Computed values

Calculations on tetragonal Zn3Pt2Nb [P4/mmm] (on the lattice of NbNi2Zn3) with DFT-r2SCAN yield a ρλ along the c-axis of 17.82 10⁻¹⁶ Ω m².
Calculations on tetragonal SnRh2Sc [I4/mmm] with DFT-r2SCAN yield a formation energy from the elements of -0.9 eV per atom.
With spin-polarised G₀W₀@HSE06 (with PBEsol+U's spin-orbit coupling added), we obtain for rhombohedral FeCuO3 [R-3] a splitting between majority- and minority-spin CBMs (HSE06-based G0W0, SOC included) of 1.35 eV, an Eg (HSE06+G0W0+SOC) of 1.92 eV and an offset of the lowest unoccupied d level above the conduction band edge from HSE06-based G₀W₀ including spin-orbit coupling of 0.00 eV.
With r²SCAN+rVV10 with HSE06 band edges, we obtain for La4Ti3O12 (0001) (R-3) grown on KPrTe2 (0001) (R-3m) (remark: 4f levels left out) a VBO (film − the substrate) of -1.62 eV and a CBO (film − the substrate) of 1.28 eV.
Calculations on trigonal ZnAsSe [P-3m1] with DFT-PBEsol yield a formation energy from the elements of -0.3 eV per atom.
Calculations on LaZrO2N [Pnma] (at 600 K) with DFT-r2SCAN yield a size of cubic forces relative to harmonic forces in per cent for classical thermal motion of 19, a 4ph percentage of the scattering rate of heat-carrying modes of 18 and a percent of lattice heat conduction due to interband phonon tunneling of 36.
Calculations on orthorhombic CuBiBa2S5 [Cmc21] with r²SCAN+rVV10 yield a barium 5d density of states at the Fermi energy per eV per barium atom of 0.047, a bismuth 6s density of states at the Fermi energy per eV per bismuth atom of 0.091, a bismuth 6p density of states at the Fermi energy per eV per bismuth atom of 0.017, a copper 3d density of states at the Fermi energy per eV per copper atom of 0.64 and a sulfur 3p density of states at the Fermi energy per eV per sulfur atom of 0.52.
With DFT-r2SCAN, we obtain for tetragonal FeNaAs [P4/nmm] a largest atomic magnetic moment of 2.96 Bohr magnetons and a saturation magnetization of 0.00 T. Experimentally, FeNaAs (P4/nmm) has an ordered moment of 0.17 μB (for Fe).
Calculations on tetragonal Al2AuCr [P4/mmm] with r²SCAN+SOC yield a MAE density of 2.67 MJ/m³ and a magnetic anisotropy energy (MAE) of 1.0 meV per magnetic atom.
Calculations on substitutional Au on the Y site (Au(Y)) in amorphous Y2O3 with DFT-HSE06 (remark: this method missed its lab check; a learned potential made the glass; only 3 of 6 sites gave a value) yield a σ of the vertical level E − EV over sites, q = +1 → 0 of 0.30 eV.
Calculations on orthorhombic AlGa2La [Cmcm] with DFT-r2SCAN yield a Ga quadrupolar coupling magnitude of 6.81 MHz, a max. NQR freq. (Ga) of 3.48 MHz, an electric field gradient Vzz at Al of -0.25 ×10²¹ V/m², an asymmetry parameter of the electric field gradient at Al of 0.93, an Al quadrupolar coupling magnitude of 0.888 MHz and a max. NQR freq. (Al) of 0.238 MHz.
With DFT-r2SCAN, we obtain for rhombohedral Pb3LiK3O8 [R-3m] an average QTAIM atomic volume of K of 18.8 Å³, an average QTAIM atomic volume of Li of 3.4 Å³, an average QTAIM atomic volume of Pb of 14.4 Å³ and an average QTAIM atomic volume of O of 16.1 Å³.
Calculations on tetragonal XeCl2 [I4/mmm] with r²SCAN+D4 (remark: doubtful) yield an electron band mass of 1.00 m₀.
With PBE0, we obtain for the Ti-O pair (Ti(In)–O(i)) in cubic In2O3 a (+/2+) defect level above the top of the valence band of 0.89 eV and a (−/+) defect level above the top of the valence band of 2.57 eV.
Calculations on BaMgIn3 [I-4m2] (+1.5% uniaxial strain along [100]) with AM05 yield a theoretical band gap Eg of 0.0 eV.
Calculations on an In-on-Hf antisite (In(Hf)) in orthorhombic HfInCuS4 [Imma] with DFT-HSE06 yield a (−/0) defect level above the top of the valence band of 0.02 eV and a (−/0) defect level below the bottom of the conduction band of 1.28 eV.
Calculations on monoclinic Sn6Ni3CoY [Cm] with DFT-r2SCAN yield an average volume per atom of 19 A^3/atom.
Calculations on orthorhombic Bi4O7 [Cmcm] with DFT-r2SCAN yield a formation energy from the elements of -1.2 eV per atom.
With r²SCAN+rVV10, we obtain for trigonal LaGeI [P-3m1] an optical dielectric constant (real part, 633 nm) of 2.1 and an imaginary dielectric function ε2(633 nm) of 8.0.
Calculations on monoclinic TaCrLaCaO6 [Pc] with r²SCAN+U yield a mean Bader charge on calcium atoms of 1.61 e, a mean Bader charge on lanthanum atoms of 2.14 e, a mean Bader charge on chromium atoms of 1.50 e, a mean Bader charge on tantalum atoms of 2.95 e and a mean Bader charge on oxygen atoms of -1.37 e.
Calculations on orthorhombic Pd6La5 [Cmmm] with DFT-r2SCAN yield a single-crystal elastic constant C44 of 14.0 GPa, a single-crystal elastic constant C55 of 25.0 GPa and a single-crystal elastic constant C66 of 16.3 GPa.
With DFT-r2SCAN, we obtain for cubic IrCaKH6 [F-43m] an electric field gradient Vzz at K of 0.00 ×10²¹ V/m², an electric field gradient Vzz at Ca of 0.00 ×10²¹ V/m², an electric field gradient Vzz at Ir of 0.00 ×10²¹ V/m², an electric field gradient Vzz at H of 1.16 ×10²¹ V/m², an asymmetry parameter of the electric field gradient at H of 0.02 and a H quadrupolar coupling magnitude of 0.080 MHz.
Calculations on monoclinic Mo2CrS4 [C2/c] with DFT-r2SCAN yield a density of states at the Fermi level of 0.19 per eV per atom.
With r²SCAN+rVV10 with HSE06 band edges, we obtain for CuInS2 (101) (I-42d) grown on InN (11-20) (P63mc) a VBO (film − the substrate) of 0.814 eV and a CBO (film − the substrate) of 1.32 eV.
Calculations on orthorhombic AgLaBaTe2Se [Cmcm] with r²SCAN+rVV10 yield a band-gap shift per unit pressure of -60.6 meV/GPa, a theoretical V(dE_g/dV) of 2.56 eV, a theoretical hydrostatic deformation potential of the lowest direct gap (dE/d ln V) of 1.31 eV and a modulus of hydrostatic compression of 42.3 GPa.
With DFT-r2SCAN, we obtain for tetragonal TiErGe [P4/nmm] a reflectance at 450 nm of 54 %, a reflectance at 550 nm of 47 %, a reflectance at 633 nm of 46 % and a reflectance at 650 nm of 44 %.
Calculations on quartz-type BAsO4 [P3121] (at 600 K) with DFT-r2SCAN yield a phonon frequency below which 50% of the heat is carried of 75 cm^-1 and a phonon frequency below which 90% of the heat is carried of 185 cm^-1.
With DFT-r2SCAN, we obtain for FeNiP [P4/nmm] a density of 7.09 g/cc.
With DFT-r2SCAN, we obtain for TiTaSi2As2 [P4mm] a number of 3d electrons per titanium atom in filled states of 3.1, a barycentre of the filled part of the Ti 3d band referenced to the Fermi energy of -2.01 eV, a number of 5d electrons per tantalum atom in filled states of 4.2, a barycentre of the filled part of the Ta 5d band referenced to the Fermi energy of -3.03 eV, a number of 3p electrons per silicon atom in filled states of 2.8 and a number of 4s electrons per arsenic atom in filled states of 1.6.
Calculations on AuSn (0001) (P63/mmc) on GaP (110) (F-43m) with r²SCAN+rVV10 yield a closest atomic contact across the interface of 2.33 Å and an interface dipole potential step ΔV of -0.67 eV.
Calculations on amorphous Si65Al21Zr14 oxynitride with 51% N with r²SCAN+rVV10 (remark: a learned potential made the glass) yield a high-frequency dielectric constant of 3.71 and an ε(0) of 9.09.
With DFT-r2SCAN, we obtain for triclinic TiAgF6(0 0 1) surface [P-1] (terminated by half a plane of Ag, with 2 F beneath, from the bulk band edges) a conduction band minimum below the vacuum level of 8.2 eV.